- Ge3MoF9 (Cc): r²SCAN+U m(Mo) 1.69 μB
- TiSi(101)/Si(001) interface with Pd substituted for Ti, sheet concentration of 1.69×10¹⁴ atoms/cm²: DFT (r2SCAN) (remark: another sort of site lies lower; a lone dopant may differ; an idealized interface; this method failed its lab check) energy for Ti-site substitution in the TiSi interior with respect to the main interfacial site 0.05 eV
- CsZn2GeP3 (#40): DFT (r2SCAN) magnetic moment 0.0 μ_B/atom
- BaFeN2 (#64): DFT (r2SCAN) largest magnetic moment from the spin density integrated over an atomic sphere 2.51 μB, average spin splitting in the highest 1 eV of occupied states 0.012 eV, average spin splitting in the lowest 1 eV of unoccupied states 0.024 eV, energy difference E_non-AM − EAM between the most stable non-altermagnetic and altermagnetic orders -1.7 meV per magnetic atom
- YIrSb (#189): DFT (r2SCAN) (remark: metallic, and in good metals electrons carry most of the heat) ratio of bulk modulus to shear modulus 2.23, speed of sound (longitudinal) 4.45 km/s, transverse elastic wave velocity vt 2.36 km/s, average sound velocity 2.64 km/s, Debye temperature θD 284 K, minimum phonon thermal conductivity 0.67 W/(m K)
- CsO (Cmce): DFT (r2SCAN) (remark: without LO-TO splitting) maximum zone-center phonon frequency (no LO-TO splitting) 825 1/cm; vs expt.: CsO (Immm): highest zone-centre phonon = 742.5 cm⁻¹ (powder, Raman)
- calcium nitride chloride (#166), hole carriers: HSE06+SOC (remark: The holes are so heavy that they may hop rather than move in bands, which the calculation assumes) thermopower S with 1e+18 carriers/cm³ at 600 K 904 uV/K, thermopower S with 1e+19 carriers/cm³ at 600 K 705 uV/K, thermopower S with 1e+20 carriers/cm³ at 600 K 507 uV/K, thermopower S with 1e+21 carriers/cm³ at 600 K 308 uV/K
- sodalite-type tetracalcium trialuminate: DFT (r2SCAN) energy above the convex hull 38 meV atom⁻¹, crystal binding energy relative to isolated atoms 6.19 eV per atom, D_calc 2.59 g cm⁻³; vs expt.: density = 2.5 g/cm³ (sodalite type, single crystal, directly measured density)
- SrZr4(AsO4)6 (#148), missing Sr atom: r²SCAN with HSE06 band edges (2+/+) thermodynamic transition level above the valence band edge 0.23 eV, (2+/+) thermodynamic transition level below the conduction band edge 6.18 eV, (-/2-) thermodynamic transition level above the valence band edge 1.73 eV, (-/2-) thermodynamic transition level below the conduction band edge 4.67 eV
- MoNiGe (Pnma): DFT (r2SCAN) formation energy from the elements -0.2 eV per atom
- InAlTe2 (#122): r²SCAN+rVV10 energy separation ΔE to the next valence band 0.72 eV
- Ba2LuNpO6 (#225): DFT (r2SCAN) conduction-band effective mass 26.00 mₑ
- Ba4Zn3AgGe4 (#121): DFT (LDA) near-Fermi-level density of states (DOS, window half-width ≈ 0.4 eV) 0.371 states/eV per atom
- LaMgCu2 (R-3m): DFT (r2SCAN) bare intraband plasma frequency ħω_p 4.89 eV, minimum unscreened plasma energy over polarizations 3.18 eV, lowest plasmon energy ħω_pl 11.64 eV, −ε1/ε2 at 633 nm 0.40, solar absorptance of an opaque sample 38 %, visible transmittance T_vis at a film thickness of 10 nm 33 %
- Pb4O(BO3)(PO4) (P21/c), P vacancy, in the growth that favours it most: r²SCAN with HSE06 band edges E_f(q = +2, EF = E_VBM) 1.90 eV, E_f(q = 0, EF = E_VBM) 4.42 eV, E_f(q = -1, EF = E_VBM) 6.00 eV, E_f(q = -2, EF = E_VBM) 7.96 eV, E_f(q = -3, EF = E_VBM) 9.79 eV, E_f(q = -4, EF = E_VBM) 11.42 eV
- SrAuAs (#187), pressure: 2 GPa: DFT (r2SCAN) near-Fermi-level density of states (DOS, window half-width ≈ 0.2 eV) 0.052 states/eV per atom
- RePtBe4 (#216): DFT (r2SCAN) (remark: the magnetic order is undecided) magnetic moment 0.1 μ_B/atom
- amorphous (In2O3)0.628(Ga2O3)0.142(ZnO)0.23: r²SCAN+rVV10 (remark: a learned potential made the glass; this method failed its lab check; its conductivities tend to be low) κAF(600 K) 0.915 W/(m K)
- Ba3Mg2Cu2Sb4 (#164), negative charge carriers (e⁻): r²SCAN+SOC (remark: The undoped crystal's own electrons and holes change the coefficient by 10 μV/K or more up to 10¹⁸ per cm³ at 300 K, up to 10¹⁹ at 600 K and up to 10²⁰ at 900 K, and the second set's often at heavier doping and lower temperature too. Those values, of which some even have their sign reversed, hang on the gap, and on giving electrons and holes the same relaxation time. r2SCAN usually makes a gap too narrow. HSE06 gives these bands a gap of 0.56 eV) highest power factor normalised by the relaxation time at 300 K 16 ×10¹⁰ W/(m K² s), highest power factor normalised by the relaxation time at 600 K 42 ×10¹⁰ W/(m K² s), highest power factor normalised by the relaxation time at 900 K 65 ×10¹⁰ W/(m K² s)
- NaNpCl5 (C2/c): r²SCAN+rVV10 effective electron mass in the c direction 3.0 mₑ
- TiTaV2Ge2 (#99): SG4 volume 15 Å3/atom
- HfTiCoCu (#216): r²SCAN+SOC local orbital moment on Hf for spin quantisation along the a axis 0.002 μB, local orbital moment on Ti for spin quantisation along the a axis -0.049 μB, local orbital moment on Co for spin quantisation along the a axis 0.064 μB, local orbital moment on Cu for spin quantisation along the a axis 0.008 μB
- alpha-manganese bismuth: DFT (r2SCAN) bulk modulus K 49 GPa
- YAuSnSe3 (#62): r²SCAN+rVV10 Y-site Vzz 4.79 ×10²¹ V/m², η of the EFG at Y 0.01, Sn-site Vzz 9.55 ×10²¹ V/m², η of the EFG at Sn 0.88